Calculations on Lu2CoRu3 in R-3m with DFT-r2SCAN yield a largest local moment of 1.53 μB, a saturation magnetization of 0.10 T, a magnitude of the spin polarisation of the Fermi-level density of states of 26 % and an E(lowest non-FM order) − E(FM) of 30 meV per magnetic atom.

Calculations on monoclinic KTe₂Ti in Cm, monoclinic with r2SCAN+rVV10 (remark: the magnetic order is undecided) yield a largest local moment of 0.93 μB, a saturation magnetization of 0.10 T and an E(lowest non-FM order) − E(FM) of 0.0 meV per magnetic atom.

Calculations on tetragonal N₂O₇V in I4/mcm, tetragonal with r2SCAN+U+rVV10 yield a largest local moment of 0.80 μB, a saturation magnetization of 0.00 T and an E(lowest non-FM order) − E(FM) of -1 meV per magnetic atom.

With DFT-r2SCAN, we obtain for cubic OY₃Zr in Pm3̄m, cubic a largest local moment of 1.22 μB, a saturation magnetization of 0.00 T, a magnitude of the spin polarisation of the Fermi-level density of states of 0.00 % and an E(lowest non-FM order) − E(FM) of -121 meV per magnetic atom.

Calculations on orthorhombic Rh₂Te₂Y₅ in Cmce, orthorhombic with DFT-r2SCAN (remark: the magnetic order is undecided) yield a largest local moment of 0.07 μB, a saturation magnetization of 0.05 T and a magnitude of the spin polarisation of the Fermi-level density of states of 22 %.

Calculations on hexagonal CGd₅Ge₃ in P6₃/mcm, hexagonal with DFT-r2SCAN yield a largest local moment of 7.21 μB, a saturation magnetization of 0.00 T, a magnitude of the spin polarisation of the Fermi-level density of states of 0.00 % and an E(lowest non-FM order) − E(FM) of -5 meV per magnetic atom.

With DFT-r2SCAN, we obtain for tetragonal NiRh in P4/mmm, tetragonal a largest local moment of 1.01 μB, a saturation magnetization of 0.87 T, a magnitude of the spin polarisation of the Fermi-level density of states of 50 % and an E(lowest non-FM order) − E(FM) of 25 meV per magnetic atom.

Calculations on Sr6Nb4O15 in P-1 with DFT-r2SCAN (remark: the magnetic order is undecided) yield a largest local moment of 0.28 μB, a saturation magnetization of 0.07 T, a magnitude of the spin polarisation of the Fermi-level density of states of 46 % and an E(lowest non-FM order) − E(FM) of 2.2 meV per magnetic atom.

Calculations on Mg2MnGa3 in Cmcm with DFT-r2SCAN yield a largest local moment of 3.18 μB, a saturation magnetization of 0.00 T, a magnitude of the spin polarisation of the Fermi-level density of states of 0.00 % and an E(lowest non-FM order) − E(FM) of -54 meV per magnetic atom.

Calculations on trigonal EuIn₁₇S₉SbSe₈ in P3m1, trigonal with r2SCAN+rVV10 (remark: the magnetic order is undecided) yield a largest local moment of 6.82 μB, a saturation magnetization of 0.07 T and an E(lowest non-FM order) − E(FM) of 0.0 meV per magnetic atom.

With DFT-r2SCAN, we obtain for monoclinic F₂K₂O₅SrTc₂ in P2₁/m, monoclinic a largest local moment of 1.26 μB, a saturation magnetization of 0.00 T and an E(lowest non-FM order) − E(FM) of -238 meV per magnetic atom.

When FeNi2 (alloy, Fm-3m) is measured, the saturation moment per atom is 1.444 μB (2 K, SQUID). With DFT-r2SCAN, we obtain for FeNi2 in I4/mmm a largest local moment of 2.97 μB, a saturation magnetization of 1.51 T, a magnitude of the spin polarisation of the Fermi-level density of states of 54 % and an E(lowest non-FM order) − E(FM) of 52 meV per magnetic atom.

With DFT-r2SCAN, we obtain for rhombohedral H₆ScTi in R3̄m, rhombohedral a largest local moment of 0.69 μB, a saturation magnetization of 0.27 T, a magnitude of the spin polarisation of the Fermi-level density of states of 71 % and an E(lowest non-FM order) − E(FM) of 46 meV per magnetic atom.

Calculations on tetragonal BiIn₂Te₄ in I4/m, tetragonal with r2SCAN+rVV10 yield a largest local moment of 0.43 μB, a saturation magnetization of 0.00 T and an E(lowest non-FM order) − E(FM) of -5 meV per magnetic atom.

Calculations on tetragonal BiCo₂Sc₅ in P4/mmm, tetragonal with DFT-r2SCAN yield a largest local moment of 1.38 μB, a saturation magnetization of 0.22 T, a magnitude of the spin polarisation of the Fermi-level density of states of 45 % and an E(lowest non-FM order) − E(FM) of 28 meV per magnetic atom.

With HSEsol, we obtain for orthorhombic O₁₀Ti₂V₃ in Pmn2₁, orthorhombic (remark: the magnetic order is undecided) a largest local moment of 0.78 μB, a saturation magnetization of 0.24 T and an E(lowest non-FM order) − E(FM) of -1 meV per magnetic atom.

With r2SCAN+rVV10, we obtain for trigonal Bi₃Cu₃Ni₂ in P3, trigonal (remark: the magnetic order is undecided) a largest local moment of 0.84 μB, a saturation magnetization of 0.10 T, a magnitude of the spin polarisation of the Fermi-level density of states of 42 % and an E(lowest non-FM order) − E(FM) of 0.0 meV per magnetic atom.

Calculations on cubic HfIrO₆Rb₂ in Fm3̄m, cubic with DFT-r2SCAN yield a largest local moment of 0.97 μB, a saturation magnetization of 0.00 T and an E(lowest non-FM order) − E(FM) of -131 meV per magnetic atom.

With DFT-r2SCAN, we obtain for monoclinic CrTe₄TiV in Cm, monoclinic a largest local moment of 3.41 μB, a saturation magnetization of 0.46 T, a magnitude of the spin polarisation of the Fermi-level density of states of 99 % and an E(lowest non-FM order) − E(FM) of 12 meV per magnetic atom.

With DFT-r2SCAN, we obtain for rhombohedral Co₆Pd₃Se₈ in R3̄m, rhombohedral a largest local moment of 1.71 μB, a saturation magnetization of 0.00 T, a magnitude of the spin polarisation of the Fermi-level density of states of 0.00 % and an E(lowest non-FM order) − E(FM) of -108 meV per magnetic atom.

With r2SCAN+U, we obtain for monoclinic Fe₂Ni₂O₅ in C2/m, monoclinic a largest local moment of 3.92 μB, a saturation magnetization of 0.00 T and an E(lowest non-FM order) − E(FM) of -164 meV per magnetic atom.

Calculations on CuFeSc2O5 in P-6m2 with r2SCAN+U yield a largest local moment of 3.79 μB, a saturation magnetization of 0.00 T and an E(lowest non-FM order) − E(FM) of -236 meV per magnetic atom.

Calculations on monoclinic Ag₂MnO₄Zn in P2/m, monoclinic with r2SCAN+U yield a largest local moment of 2.71 μB, a saturation magnetization of 0.00 T and an E(lowest non-FM order) − E(FM) of -3 meV per magnetic atom.

With DFT-r2SCAN, we obtain for orthorhombic N₃UZr₂ in Pnma, orthorhombic a largest local moment of 1.10 μB, a saturation magnetization of 0.00 T, a magnitude of the spin polarisation of the Fermi-level density of states of 0.00 % and an E(lowest non-FM order) − E(FM) of -19 meV per magnetic atom.

Calculations on CoNiIr3In2 in Pm with DFT-r2SCAN (remark: the magnetic order is undecided) yield a largest local moment of 2.09 μB, a saturation magnetization of 0.33 T, a magnitude of the spin polarisation of the Fermi-level density of states of 2 % and an E(lowest non-FM order) − E(FM) of 0.0 meV per magnetic atom.

Calculations on Ba2Ni3 in P-3m1 with DFT-r2SCAN (remark: the magnetic order is undecided) yield a largest local moment of 0.35 μB, a saturation magnetization of 0.04 T, a magnitude of the spin polarisation of the Fermi-level density of states of 42 % and an E(lowest non-FM order) − E(FM) of 0.0 meV per magnetic atom.